{"compound": "Ti3Nb2Al2", "space_group": "R-3m", "method": "r2SCAN", "lattice constant a [Å]": 4.520, "lattice constant c [Å]": 20.12}
{"compound": "Ni4Al3Si", "space_group": "R3", "method": "r2SCAN", "interband ε2 (3 eV)": 15, "interband ε2 (5 eV)": 11}
{"compound": "Cu37Ga9Si6", "space_group": "P3", "method": "r2SCAN", "shear modulus [GPa]": 51, "Young's modulus [GPa]": 136}
{"compound": "YBiS3", "space_group": "Pnma", "method": "HSE06", "calculated band gap [eV]": 2.35}
{"compound": "BiRuS", "space_group": "P2_1/c", "method": "r2SCAN", "strongest infrared line [cm-1]": 299, "strongest infrared line's intensity [km/mol]": 411, "total infrared intensity [km/mol]": 1698, "highest polar longitudinal frequency [cm-1]": 392}
{"compound": "Na3Rh3PuS8", "space_group": "R-3m", "method": "r2SCAN", "electron effective mass [m_e]": 1.10}
{"compound": "AlRh2Ni", "space_group": "P4/mmm", "method": "PET-OMat-S (machine-learned potential)", "highest zone-centre vibration of the computed cell [cm⁻¹]": 345.8}
{"compound": "Ti2V2Al", "space_group": "I4/mmm", "method": "r2SCAN", "resistivity times mean free path along worst axis [×10⁻¹⁶ Ω m²]": 37.6}
{"compound": "C8H6FNO", "space_group": "P21", "method": "r2SCAN+rVV10", "quadrupole coupling size (N) [MHz]": 3.02, "highest NQR line (N) [MHz]": 2.51, "field gradient Vzz (F) [×10²¹ V/m²]": 27.5, "field gradient's asymmetry (F)": 0.13}
{"compound": "SrCa2In2Ge", "space_group": "Cmcm", "system": "(0 0 1) surface, top layer In, then Ca", "method": "r2SCAN", "surface energy [J/m2]": 0.81}
{"compound": "La2Fe2Si2N", "space_group": "C2/m", "method": "r2SCAN", "log moment slope with log volume": 1.25, "hydrostatic bulk modulus [GPa]": 82.3}
{"compound": "Ca3RhIn", "space_group": "Fmmm", "method": "r2SCAN", "width of hyperbolic range [eV]": 0.00, "mean interband ε2 from 800 to 2500 nm": 27}
{"compound": "Li3IrO4", "space_group": "C2/m", "method": "HSE06", "sizes of the largest moments within atomic spheres (Ir) [μB]": 0.84, "sizes of the largest moments within atomic spheres (O) [μB]": 0.28}
{"compound": "chalcopyrite-type ZnGeP2", "system": "+3.6% biaxial strain in the (001) plane, other dimensions held", "method": "HSE06", "calculated smallest direct gap [eV]": 1.789, "measured": "unstrained ZnGeP2 (chalcopyrite, I-42d): smallest direct gap = 2.37 eV (298 K)"}
{"compound": "Li", "space_group": "Im-3m", "method": "LAK", "volume [Å³/atom]": 20.9, "measured": "volume = 21.63 Å³/atom (293 K, diffraction)"}
{"compound": "Mg3Nb6O11", "space_group": "P-3m1", "method": "r2SCAN", "static dielectric constant": 12.9}
{"compound": "InGa2P3", "space_group": "Cmc21", "method": "r2SCAN", "lowest optical phonon at the zone centre (negative if imaginary) [cm⁻¹]": 55.72, "mean lattice thermal conductivity at 300 K [W/(m K)]": 47.77, "mean lattice thermal conductivity at 300 K with a single isotope of each element [W/(m K)]": 49.27}
{"compound": "CsNa2Bi", "space_group": "Pmmn", "system": "-1.5% uniaxial strain along [010]", "method": "HSE06", "longest distance from Na to its first shell of neighbours [Å]": 3.290}
{"compound": "Mg2ScS3", "space_group": "P-3m1", "method": "r2SCAN", "unscreened plasma energy of free electrons [eV]": 3.18, "least unscreened plasma energy over polarisations [eV]": 1.16, "lowest plasmon [eV]": 1.50, "interband onset [eV]": 1.70, "width of clear window above plasmon [eV]": 0.19, "sunlight absorbed by an opaque piece [%]": 70}
{"compound": "Sc13Ni6In", "space_group": "R-3m", "method": "r2SCAN", "calculated band gap [eV]": 0.00}
{"compound": "Tb2AuAl6Si4", "space_group": "R-3m", "method": "r2SCAN", "reflectance (450 nm) [%]": 48, "reflectance (550 nm) [%]": 48, "reflectance (633 nm) [%]": 51, "reflectance (650 nm) [%]": 51}
{"compound": "α-SrGe(PO4)2", "method": "r2SCAN shifted to the HSE06 gap", "refractive index at long wavelengths": 1.65, "electronic permittivity": 2.73, "refractive index at 589 nm": 1.66, "birefringence at long wavelengths": 0.031, "birefringence at 589 nm": 0.032, "Abbe number": 77}
{"compound": "Fm-3m Cs2SnCl6(110) on F-43m ScNiBi(110)", "method": "r2SCAN+rVV10 with HSE06 band edges", "valence offset (film less substrate) [eV]": -3.27, "conduction offset (film less substrate) [eV]": 0.44}
{"compound": "Y4MgPd", "space_group": "F-43m", "method": "r2SCAN", "remark": "the magnetic order is undecided", "magnetic moment [μB/atom]": 0.10}
{"compound": "KLaSn2O6", "space_group": "C2/m", "method": "PBEsol", "remark": "without LO-TO splitting", "highest zone-center phonon [cm-1]": 725}
{"compound": "P63/mmc Re(0001) on P21 Te2O5(001)", "method": "r2SCAN+rVV10", "remark": "this method failed a lab check: work of separation", "work of separation [J/m²]": 2.47}
{"compound": "AuSn3Te4", "space_group": "R3m", "system": "V_Te^0 (site 3 of 4), 32-atom cell, from the pure elements", "method": "HSE06", "remark": "doubtful: it includes the strain energy of another functional's geometry", "formation energy [eV]": 0.94}
{"compound": "BaVSbO6", "space_group": "P-31c", "method": "r2SCAN", "energy above hull [meV/atom]": 90, "cohesive energy [eV/atom]": 5.29, "density [g/cm³]": 5.04, "formation energy with spin-orbit coupling [eV/atom]": -2.365}
{"compound": "Ti2VO5", "space_group": "Cmcm", "method": "r2SCAN+U", "calculated whole band gap of the insulating spin [eV]": 4.39}
{"compound": "NaLaCd2O4", "space_group": "I4/mmm", "method": "r2SCAN shifted to the HSE06 gap", "refractive index at 589 nm (across c)": 2.19, "refractive index at 589 nm (along c)": 2.21}
{"compound": "LaPtGa2Al4", "space_group": "P4/mmm", "method": "r2SCAN", "field gradient Vzz (La) [×10²¹ V/m²]": 8.13, "field gradient's asymmetry (La)": 0.00, "quadrupole coupling size (La) [MHz]": 40.5, "highest NQR line (La) [MHz]": 8.68, "field gradient Vzz (Ga) [×10²¹ V/m²]": -0.98, "field gradient's asymmetry (Ga)": 0.00}
{"compound": "AlSiS", "space_group": "R-3m", "method": "r2SCAN+rVV10", "vibrational free energy (50 K) [meV/atom]": 55, "vibrational free energy (100 K) [meV/atom]": 53, "vibrational free energy (200 K) [meV/atom]": 43, "vibrational free energy (298 K) [meV/atom]": 24, "vibrational free energy (600 K) [meV/atom]": -71, "vibrational free energy (1000 K) [meV/atom]": -255}